compound  symmetry  theory  remark  atomic volume [Å3/atom]  measured
CuCrO2 (cuprous chromite)  Cmcm  MACE-MPA-0 (machine-learned potential)  doubtful: it relaxed to a cell whose proportions differ from the given one's by over 8%  12  CuCrO2 (R-3m): volume = 10.91 Å³/atom (diffraction)